Calculated properties

When ScZrAs2 (#166) is calculated with DFT-r2SCAN, the reflectance at a wavelength of 450 nm is 39 %, the reflectance at a wavelength of 550 nm is 38 %, the reflectance at a wavelength of 633 nm is 35 % and the reflectance at a wavelength of 650 nm is 34 %.
When La2NiP2 (P63/mmc) is calculated with DFT-PBEsol, the enthalpy of formation is -1.33 eV per atom.
When a neutral Se vacancy in Zn2SeS (P-4m2) (Se-rich) is calculated with DFT-r2SCAN, the defect formation energy (no ionic relaxation) is 4.55 eV and the ΔM_tot is 0.0 μB.
When AlP(110) contacted by Pd is calculated with DFT-r2SCAN, the interfacial energy is -1.65 J m-2.
We ran DFT-r2SCAN on Li3LaBi2 (#164) and found that its C11 is 84.4 GPa, its C12 is 14.9 GPa, its C13 is 18.2 GPa, its C33 is 79.9 GPa, its C44 is 29.4 GPa and its C14 is -15.2 GPa.
We ran DFT-r2SCAN on SnGeSSe (#160) (+1.5% (0001) biaxial strain) and found that its calculated E_g^dir is 0.443 eV.
We ran DFT-HSE06 on Zr4WGe3 (#140) and found that its volume is 18.3 A^3/atom.
When Zr6C5 (#15) is calculated with DFT-r2SCAN, the ⟨V_Bader⟩(Zr) is 13.7 Å³ and the ⟨V_Bader⟩(C) is 15.1 Å³.
When amorphous Al61La25Zr14 oxide is calculated with r2SCAN+rVV10 (remark: a learned potential made the glass), the ρ is 4.51 g cm⁻³.
When CuAsSe (#164) is calculated with DFT-r2SCAN, the Cu–As nearest-neighbor distance is 2.35 Å and the Cu–Se nearest-neighbor distance is 2.36 Å.
When Nd2O3 (neodymium oxide) (#164) is calculated with DFT-r2SCAN, the r2SCAN-calculated ε_inf is 4.39.
We ran DFT-r2SCAN on Nb3Os2Ir3 (#86) and found that its shear modulus is 136 GPa and its Young modulus is 353 GPa.
We ran revTPSS on rocksalt potassium chloride (#225) (remark: without LO-TO splitting) and found that its top zone-centre optical mode is 127 cm⁻¹. When KCl (Fm-3m) is measured, the highest zone-centre phonon is 145.4 cm⁻¹.
We ran DFT-r2SCAN on a random alloy of Gd1.25La0.75CuO4 (I4/mmm) and found that its mixing energy is 6.9 meV per atom, its Ω (regular solution model) is 0.104 eV per shared site, its mass density is 7.58 g cm⁻³ and its volume expansion relative to Vegard's rule is 0.4 %.
When Tb2Ta3Si4 (#14) is calculated with DFT-r2SCAN, the volume is 17.8 A^3/atom.
We ran DFT-PBEsol on an O_N center (next to 3 Ta and 3 V) in TaNbV2N4 (#187) (site fraction 1/16) and found that its near-Fermi-level density of states (DOS, window half-width ≈ 0.4 eV) is 0.331 states/eV per atom.
We ran DFT-HSE06 on Ga4N2PAs (#156) (ordered P3m1 structure with 40% unlike-atom pairs) and found that its near-Fermi-level density of states (DOS, window half-width ≈ 0.4 eV) is 0.046 states/eV per atom.
We ran r2SCAN with HSE06 band edges on a H_i center in CaGaO(BO3) (#37) (at the chemical potential limit most favorable to the defect) and found that its defect formation energy ΔH_D,q (q = +1, E_F = E_V) is -2.24 eV, its defect formation energy ΔH_D,q (q = 0, E_F = E_V) is 2.77 eV and its defect formation energy ΔH_D,q (q = -1, E_F = E_V) is 6.42 eV.
When Bi2S3 (Pnma) is calculated with HSE06+D3 (remark: without LO-TO splitting), the top zone-centre optical mode is 319 cm⁻¹.
We ran DFT-r2SCAN on Na2Mg3Pb2 (#132) and found that its mass density is 4.93 g cm⁻³, its energy above the convex hull of competing phases is 21 meV per atom, its crystal binding energy relative to isolated atoms is 2.05 eV per atom and its total DOS at the Fermi energy is 0.13 per eV per atom.
We ran DD-r2SCANH on CN (Pnnm) (+1% biaxial strain in the (010) plane) and found that its calculated E_g^dir is 6.219 eV.
We ran r2SCAN+rVV10 on Sn3O2F2 (Pnma) and found that its Sn–F nearest-neighbor distance is 2.05 Å and its Sn–O nearest-neighbor distance is 2.18 Å.
We ran r2SCAN with spin–orbit coupling on Pt2TeSe3 (#12) (remark: The undoped crystal's own electrons and holes change the coefficient by 10 μV/K or more up to 10²⁰ per cm³ at 300 K, up to 10²⁰ at 600 K and up to 10²¹ at 900 K, and the second set's often at heavier doping and lower temperature too. Those values, of which some even have their sign reversed, hang on the gap, and on giving electrons and holes the same relaxation time. r2SCAN usually makes a gap too narrow. HSE06 gives these bands a gap of 0.30 eV) and found that its n_i(300 K) is 9.8e+18 cm^-3, its n_i(600 K) is 5.5e+19 cm^-3 and its n_i(900 K) is 1.3e+20 cm^-3.
When SrCo2Si2 (#70) is calculated with DFT-r2SCAN, the mean Bader effective charge Q_B of Sr is 1.40 e, the mean Bader effective charge Q_B of Co is -0.75 e and the mean Bader effective charge Q_B of Si is 0.05 e.
When KTlBe2F8 (#12) is calculated with r2SCAN shifted to the HSE06 gap, the refractive index in the long-wavelength limit is 1.42, the electronic dielectric constant is 2.03, the refractive index at 589 nm is 1.43, the long-wavelength birefringence is 0.022, the 589 nm birefringence is 0.024 and the Abbe value is 57.
We ran DFT-PBEsol on Ga5NAs4 (#44) and found that its enthalpy of formation is -0.25 eV per atom.
When Cs2KLaBr6 (#14) is calculated with r2SCAN+rVV10, the EFG tensor eigenvalue V_zz for Cs is -2.11 ×10²¹ V/m², the asymmetry parameter of the electric field gradient at Cs is 0.79, the magnitude of the Cs quadrupole coupling constant is 0.175 MHz, the highest ν_NQR(Cs) is 0.035 MHz, the EFG tensor eigenvalue V_zz for K is 0.47 ×10²¹ V/m² and the asymmetry parameter of the electric field gradient at K is 0.53.
We ran DFT-r2SCAN on Y3Zn2Al (#123) and found that its total magnetic moment per atom is 0.00 μB per atom.
When Sc5SiO5 (C2/m) is calculated with DFT-r2SCAN, the density of electronic states at ε_F is 0.18 per eV per atom.
We ran r2SCAN+rVV10 with HSE06 band edges on a N_S center in SrSbS2F (#2) (2i site at (0.16, 0.38, 0.38), under the growth conditions most favorable for the defect) and found that its defect formation energy ΔH_D,q (q = +1, E_F = E_V) is 1.70 eV, its defect formation energy ΔH_D,q (q = 0, E_F = E_V) is 2.85 eV and its defect formation energy ΔH_D,q (q = -1, E_F = E_V) is 4.01 eV.
We ran r2SCAN+rVV10 on Rb2LiNbSe4 (#70) and found that its energy separation ΔE to the next valence band is 0.00 eV.
We ran DFT-r2SCAN on Y2Pd5Sn2 (#123) and found that its volume is 19.7 A^3/atom.